{"formula": "HgScAu", "sg": "P63/mmc", "xc": "DFT (PBEsol)", "calculated band gap [eV]": 0.00}
{"formula": "tetragonal IrRuAcGe₂", "sg": "#119", "xc": "HSE06 hybrid DFT", "calculated band gap [eV]": 0.00}
{"formula": "tetragonal CdMgSi₂As₄", "sg": "#82", "xc": "HSE06 hybrid DFT", "calculated band gap [eV]": 1.88}
{"formula": "wurtzite zinc selenide", "sg": "#186", "xc": "HSE06 hybrid DFT", "calculated band gap [eV]": 2.47, "lab value": "band gap 2.8 eV (wurtzite, 300 K, direct)"}
{"formula": "tetragonal ZnMgTe₂", "sg": "#115", "case": "biaxially strained by -2.25% in the (001) plane, cell otherwise fixed", "xc": "HSE06 hybrid DFT", "calculated band gap [eV]": 2.80}
{"formula": "rhombohedral NbTaLi₂O₆", "sg": "#146", "xc": "GW (G0W0 from r2SCAN)", "calculated band gap [eV]": 5.51}
{"formula": "tetragonal Mg₂SiSe₄", "sg": "#121", "xc": "HSE06 hybrid DFT", "calculated band gap [eV]": 3.77}
{"formula": "chalcopyrite lithium aluminum telluride", "xc": "G0W0 with spin-orbit coupling", "calculated band gap [eV]": 3.53}
{"formula": "tetragonal U₄PaO₁₀", "sg": "#87", "xc": "HSE06 hybrid DFT", "calculated band gap [eV]": 0.00}
{"formula": "orthorhombic SrB₂S₃O₁₃", "sg": "#62", "xc": "HSE06 hybrid DFT", "calculated band gap [eV]": 8.58}
{"formula": "tetragonal TiAg₂Na₂S₄", "sg": "#121", "xc": "HSE06 hybrid DFT", "calculated band gap [eV]": 2.72}
{"formula": "tetragonal MnK₃Cl₅", "sg": "#140", "case": "ferromagnetic configuration", "xc": "HISS", "calculated band gap [eV]": 6.12}
{"formula": "monoclinic In₂BaO₄", "sg": "#11", "xc": "HSE06 hybrid DFT", "calculated band gap [eV]": 3.74, "lab value": "In2BaO4 (monoclinic, P21/c): band gap 2.8 eV (powder, diffuse reflectance)"}
{"formula": "monoclinic AlGa₅", "sg": "#11", "xc": "r2SCAN meta-GGA", "calculated band gap [eV]": 0.00}
{"formula": "orthorhombic InRbBr₄", "sg": "#52", "xc": "HSE06 hybrid DFT", "calculated band gap [eV]": 4.31}
{"formula": "monoclinic Sn₂Zn₂SbP₃", "sg": "#5", "xc": "r2SCAN+rVV10", "calculated band gap [eV]": 0.66}